First-principles data

As2SO6 in C2/c
functional: RS-DDH
theoretical band gap Eg: 6.41 eV

ZnGa2SiAs4 in I-42m
functional: DFT-r2SCAN
phonon free energy Fph(50 K): 36 meV atom⁻¹
phonon free energy Fph(100 K): 33 meV atom⁻¹
phonon free energy Fph(200 K): 16 meV atom⁻¹
phonon free energy Fph(298 K): -11 meV atom⁻¹
phonon free energy Fph(600 K): -136 meV atom⁻¹
phonon free energy Fph(1000 K): -361 meV atom⁻¹

CaAcZn2 in Fm-3m, (111) surface
functional: DFT-r2SCAN
surface energy per unit area: 0.84 J m⁻²

Ti2FeGa2 in I4_1/amd
functional: DFT-r2SCAN
density of electronic states at εF: 0.17 per eV per atom

CePt3Si in P4mm
functional: DFT-r2SCAN
plasma energy ħω_p: 3.16 eV
vF,rms: 2.96 ×10⁵ m/s
ρ0λ product: 17.2 ×10⁻¹⁶ Ω m²
lowest Drude plasma frequency: 2.81 eV
maximum plasma energy ħω_p: 3.76 eV
resistivity × MFP along the best axis: 14.0 ×10⁻¹⁶ Ω m²

CaAlSiN3 in P2_1, temperature: 600 K
functional: DFT-r2SCAN
median phonon mean free path for heat conduction: 69 nm
median speed of heat-carrying phonons: 5.1 km s⁻¹
median lifetime of the phonons responsible for heat conduction: 9.6 ps

double perovskite Ba2NiOsO6
functional: r²SCAN+U
dNN(Os–O): 1.93 Å
dNN(Ni–O): 2.09 Å
dNN(Ba–O): 2.85 Å

Cs2CuAuBr2Cl4 in I4/mmm
functional: r²SCAN+rVV10 shifted to the HSE06 gap
direct absorption onset at α = 10 μm⁻¹: 0.98 eV
direct absorption coefficient at 589 nm: 34 per μm
ideal solar cell efficiency for a 0.5 μm thick absorber with direct absorption only: 28.0 %

Pt2SnSi2 in P6_3/mmc, Al substituting for Sn, site fraction 1/8
functional: DFT-HSE06
average DOS within approximately ±0.4 eV of the Fermi level: 0.246 states/eV per atom

B2 VRu in Pm-3m
functional: BLYP
volume per atom: 14.1 Å3/atom
experiment: volume = 13.50 Å³/atom (diffraction)

Ti2ON2 in C2/c
functional: DFT-r2SCAN
volume per atom: 10.4 Å3/atom

CrP4 in C2/c
functional: HSE06+D3
theoretical minimum direct energy gap: 1.18 eV

Ca4LaB3O10 in Cm, 7.5 GPa
functional: DFT-HSE06
theoretical band gap Eg: 6.41 eV

wolframite-type NiMoO4 in P2/c, -1% biaxial strain in the (001) plane
functional: DFT-HSE06
unit-cell edge length a: 4.560 Å
lattice parameter b: 5.630 Å
unit-cell parameter c: 4.893 Å
ρ: 5.781 g/cm³
mean nearest-neighbour (NN) spacing: 1.848 Å
shortest Mo–X distance (X in the first shell): 1.770 Å

TaCu3Po3Se in Pma2
functional: DFT-r2SCAN
remark: another defect is cheaper
minimum site-exchange energy of two unlike atoms: 2.77 eV

chalcopyrite ZnSnAs2, hole carriers
functional: r²SCAN + SOC
remark: The undoped crystal's own electrons and holes change the coefficient by 10 μV/K or more up to 10¹⁸ per cm³ at 600 K and up to 10¹⁹ at 900 K, and the second set's often at heavier doping and lower temperature too. Those values, of which some even have their sign reversed, hang on the gap, and on giving electrons and holes the same relaxation time. r2SCAN usually makes a gap too narrow. HSE06 gives these bands a gap of 0.71 eV
S at carrier concentration 1e+18 cm⁻³ and T = 300 K: 429 uV/K
S at carrier concentration 1e+19 cm⁻³ and T = 300 K: 240 uV/K
S at carrier concentration 1e+20 cm⁻³ and T = 300 K: 98 uV/K
S at carrier concentration 1e+21 cm⁻³ and T = 300 K: 39 uV/K

Rb2C6O4Br2·2H2O in P2_1/c, hole carriers
functional: HSE06 + SOC
peak relaxation-time-normalized power factor at 300 K: 15 ×10¹⁰ W/(m K² s)
peak relaxation-time-normalized power factor at 600 K: 15 ×10¹⁰ W/(m K² s)
peak relaxation-time-normalized power factor at 900 K: 12 ×10¹⁰ W/(m K² s)

orthorhombic ScAlN2(100) [wurtzite (11-20)]/anosovite-type Ta3N5(001) junction
functional: r²SCAN+rVV10
interface separation energy: 2.49 J m⁻²
shortest interatomic distance across the interface: 1.92 Å
interface dipole potential: -0.989 eV

PbHgSn2Se4 in Pmmm
functional: DFT (LDA)
average DOS within approximately ±0.2 eV of the Fermi level: 0.173 states/eV per atom

Rh4CuAl3 in R-3m
functional: SG4
average DOS within approximately ±0.2 eV of the Fermi level: 0.373 states/eV per atom

delafossite CuGaO2, biaxial ε∥ = -0.5%, (10-10) plane
functional: PET-OMat-S+D3(BJ) (machine-learned potential)
wavenumber of the lowest-lying optical phonon at the Brillouin zone centre (negative if imaginary): 123.0 cm-1

Ti3Zn in Pmmn
functional: DFT-r2SCAN
theoretical band gap Eg: 0.00 eV

OsAsSe in P2_1/c, (100) surface
functional: DFT-r2SCAN
surface energy per unit area: 1.24 J m⁻²

FeSn2 in Fmmm
functional: DFT-PBEsol
magnetic moment per atom: 0.00 Bohr magnetons per atom

CaCo2Ga2 in I4/mmm
functional: DFT-r2SCAN
real permittivity ε′ at 633 nm: -2.3
Im(ε) at 633 nm: 17

ZnInAlO4 in Cmcm, O monovacancy, 8g site at (0.24, 0.51, 0.25)
functional: r²SCAN with HSE06 band edges
remark: further charges may be stable
transition level (+2/0) above Ev: 2.29 eV
transition level (+2/0) below Ec: 1.04 eV

KCo(CO3)(PO4) in P-1
functional: r²SCAN+U
P 3p PDOS per atom integrated over occupied states: 1.0
band center ε_3p − E_VBM of occupied P states: -5.10 eV
O 2p PDOS per atom integrated over occupied states: 4.8
band center ε_2p − E_VBM of occupied O states: -2.93 eV

Ag8ZnAl2 in C2/m
functional: DFT-r2SCAN
absorption cross section per unit volume of a small sphere in water from 400 to 700 nm: 21 μm²/μm³
absorption cross section per unit volume of a small sphere in water from 700 to 1350 nm: 1.7 μm²/μm³

Bi2FeCrO6 in R3
functional: r²SCAN+U
bismuth phonon band centre: 98 cm-1
iron phonon band centre: 243 cm-1
chromium phonon band centre: 308 cm-1
oxygen phonon band centre: 390 cm-1

In(SH)S in Pmn21
functional: DFT-r2SCAN
electron mass parallel to the a-axis: 0.20 m₀
me* along c: 0.20 m₀
electron effective mass me* along the b direction: 0.27 m₀

Cr5Al2CN2 in R-3m, ↑↓↑↓ spin stacking of (11-20) planes
functional: DFT-PBEsol
average DOS within approximately ±0.4 eV of the Fermi level: 0.795 states/eV per atom
max. atomic spin moment ms: 1.915 μ_B
total energy with respect to the ferromagnetically initialized calculation: -18.23 meV per Cr atom

alpha-SnS, -0.75% strain applied along the [010] axis
functional: DFT-HSE06
wavenumber of the lowest-lying optical phonon at the Brillouin zone centre (negative if imaginary): 38.14 cm-1